DFT results

HSE predicts that MgPt4Ba [F-43m, No. 216] has an E_form of -0.7 eV atom⁻¹. r²SCAN predicts that AlIn2P2As [Cm, No. 8] has an E_form of -0.5 eV atom⁻¹. r²SCAN predicts that Sn5ZnSr [Cmc21, No. 36] has an E_form of -0.2 eV atom⁻¹. r2SCAN+rVV10 gives TaCuRb2S4 [Fddd, No. 70] an E_form of -1.3 eV atom⁻¹. HSE predicts that Cd15PbGe8Si8P32 [P-4] has an E_form of -0.2 eV atom⁻¹. GGA-PBEsol gives Ti6GaC5Sb [P3m1] an E_form of -0.8 eV atom⁻¹. r2SCAN+rVV10 gives C13H22O5 [P-1, No. 2] an E_form of -0.4 eV atom⁻¹. r²SCAN gives GaPtIrTi [I-4m2, No. 119] an E_form of -0.9 eV atom⁻¹. r2SCAN+rVV10 predicts that Au4TiLa2O2 [I4/mmm, No. 139] has an E_form of -1.7 eV atom⁻¹. mBEEF predicts that SnFe4Ti3 [P4/mmm, No. 123] (remark: doubtful: it includes the strain energy of another functional's geometry) has an E_form of -0.3 eV atom⁻¹. r2SCAN+D3(BJ) predicts that TiAs2O6F2 [P-3, No. 147] has an E_form of -2.1 eV atom⁻¹. r²SCAN predicts that CoFe4Mn3 [Pmm2, No. 25] (remark: doubtful: the cell isn't fully relaxed) has an E_form of 0.1 eV atom⁻¹. r2SCAN+rVV10 predicts that RhBa4O [P2/m, No. 10] has an E_form of -1.0 eV atom⁻¹. r²SCAN gives SnLa2As [Cmcm, No. 63] an E_form of -1.4 eV atom⁻¹. r²SCAN gives BeCrCm3S7 [P63, No. 173] an E_form of -1.8 eV atom⁻¹. r2SCAN+SOC predicts that PtPdLaGe2 [C2, No. 5] (remark: doubtful: it includes the strain energy of another functional's geometry) has an E_form of -0.9 eV atom⁻¹. r2SCAN+rVV10 predicts that BaGe2O5 [Cmce, No. 64] has an E_form of -2.3 eV atom⁻¹. r²SCAN predicts that ThAl2Ba3O8 [P21, No. 4] has an E_form of -3.4 eV atom⁻¹. SCAN+rVV10 gives Sr8BaAs6 [R-3, No. 148] (remark: doubtful: it includes the strain energy of another functional's geometry) an E_form of -1.3 eV atom⁻¹. PET-OMat-S (machine-learned potential) gives GaIn2Sc2N5 [R3m, No. 160] an E_form of -0.6 eV atom⁻¹. r²SCAN predicts that Al9Co2Ba [P6/mmm, No. 191] has an E_form of -0.4 eV atom⁻¹. GGA-PBE predicts that Ga2Y [P6/mmm, No. 191] has an E_form of -0.7 eV atom⁻¹. As measured, it has a formation enthalpy of -204 kJ/mol (by direct synthesis calorimetry). AM05 predicts that FeTa6P2 [P-62m, No. 189] has an E_form of -0.5 eV atom⁻¹. r²SCAN gives PaLiO3 [R-3c, No. 167] an E_form of -3.4 eV atom⁻¹.